Calculated properties

We ran r2SCAN+D3(BJ) on I2 O1 Se1 (P21/c, monoclinic) (1 GPa) and found that its effective mass of electrons is 1.05 m0.
When ordered In0.5Al0.5Sb (I-42d, tetragonal) is calculated with HSE06+D3, the theoretical smallest direct gap is 1.60 eV, the ρ is 5.23 g cm⁻³ and the ΔE vs. competing phases is -1 meV atom⁻¹.
When CoSeO3·H2O (P21/c, monoclinic) is calculated with r2SCAN+U+rVV10, the hole effective mass mh* at 5° from the (001) normal is 2.0 m0, the valence-band hole effective mass at an angle of 5° to a is 4.2 m0 and the hole effective mass along the b axis is 48 m0.
We ran r2SCAN+rVV10 on Ba1 Fe2 Se3 (Pmc21, orthorhombic) and found that its average QTAIM atomic volume of Ba is 28.2 Å³, its average QTAIM atomic volume of Fe is 12.6 Å³ and its average QTAIM atomic volume of Se is 31.7 Å³.
When Co1 Ga3 Mn4 (Im-3m, cubic) is calculated with r2SCAN meta-GGA, the stabilisation energy of spiral magnetic order with respect to the lowest-energy collinear order is 0.0 meV per magnetic atom, the spin rotation per unit length along the spiral propagation direction is 0 ° per nm, the angular deviation δθ from collinearity for the nearest twisted spin pair in the magnetic spiral is 0.00 degrees and the portion of the energy cost of twisting the magnetic order offset by frustrated couplings is 45 %.
When Ba1 Ca1 Si1 (P4/nmm, tetragonal) is calculated with r2SCAN meta-GGA, the F_vib including zero-point energy at 50 K is 25 meV atom⁻¹, the F_vib including zero-point energy at 100 K is 19 meV atom⁻¹, the F_vib including zero-point energy at 200 K is -5 meV atom⁻¹, the F_vib including zero-point energy at 298 K is -41 meV atom⁻¹, the F_vib including zero-point energy at 600 K is -194 meV atom⁻¹ and the F_vib including zero-point energy at 1000 K is -456 meV atom⁻¹.
We ran r2SCAN+rVV10 on Ba2 Li1 Te5 U1 (Cmc21, orthorhombic) and found that its mean atomic volume is 35.3 Å3/atom.
We ran PBEsol+DMFT at 600 K with U = 7.2 eV and a fixed double counting on B3 Fe1 Mn1 (Cmcm, orthorhombic) (u: 7.2, double counting: fixed, bands: pbesol, kelvin: 600) and found that its magnetic-ion share of the DMFT DOS at the gap edge where that share is smaller (0 if gapless or if a wide band sets the gap) is 0.00 %.
When Ge substituting for Si at the Ti5Si3(0001)/Si(111) interface (1.95 x 10^14 cm^-2) is calculated with HSE06 hybrid DFT (remark: another sort of site lies lower; an idealized interface; the same calculation in r2SCAN failed its lab check), the change in n-type Schottky barrier height (doped − undoped) is -0.02 eV.
We ran r2SCAN and HSE06 on In1 S5 Sr2 Ti1 (Cmc21, orthorhombic) and found that its highest thickness-shear piezoelectric coupling K² is 1.5 %, its highest e31,f under substrate clamping is 0.10 C m⁻² and its energy-harvesting figure of merit FOM_max is 0.07 GPa.
When cubic antiperovskite Sr3SiO (Pm-3m) is calculated with HSE06 hybrid DFT, the theoretical electronic band gap is 0.35 eV. In experiments on Sr3SiO (Pnma), the optical gap is 0.84 eV (from a Tauc plot for a direct gap, at room temperature, by diffuse reflectance, on a pressed powder).
We ran r2SCAN+U on Co1 Cu1 O4 Pd1 (Imma, orthorhombic) and found that its mean Cu on-site force constant is 89 N/m, its mean Co on-site force constant is 457 N/m, its mean Pd on-site force constant is 555 N/m and its mean O on-site force constant is 241 N/m.
When interstitial Se in In3AsSe6 (P-1) is calculated with r2SCAN+rVV10 with HSE06 band edges, the ZPL energy for hole capture by the +1 charge state is 0.74 eV, the relaxation energy for hole capture in charge state +1 is 0.67 eV, the ⟨ħω⟩ (h⁺ capture, initial q = +1) is 11 meV, the Huang–Rhys factor S (lower bound, hole capture, q = +1) is 60.2 and the classical hole capture barrier from the configuration coordinate diagram (initial charge +1) is 0.00 eV.
When Co1 Sn1 Y1 (Pnma, orthorhombic) is calculated with r2SCAN meta-GGA, the Vzz(Y) is -3.71 ×10²¹ V/m², the EFG asymmetry (Y) is 0.69, the Vzz(Co) is 3.74 ×10²¹ V/m², the EFG asymmetry (Co) is 0.29, the magnitude of the Co quadrupole coupling constant is 38.0 MHz and the maximum cobalt nuclear quadrupole resonance (NQR) frequency is 8.07 MHz.
We ran r2SCAN meta-GGA on Ca4 Cu3 Si1 (Pmm2, orthorhombic) and found that its optical dielectric constant (real part, 633 nm) is -4.0 and its imaginary permittivity ε″ at 633 nm is 9.6.
We ran r2SCAN meta-GGA on Cr1 S1 Sb1 (P213, cubic) and found that its specific heat cv at 298 K is 0.334 kJ/(kg K).